First-principles data

According to HSE06 hybrid DFT, BaHfN2 [P6_3/mmc, No. 194] has a theoretical energy gap of 0.57 eV. Experiment gives BaHfN2 (P4/nmm) a band gap of 2.17 eV (polycrystal, optical absorption edge).
At the GLLB-SC level, CdHgZn2Te4 [Pm, No. 6] (biaxial ε_∥ = +2.4%, (001) plane) shows a directionally averaged hole effective mass (harmonic mean) of 0.134 m0.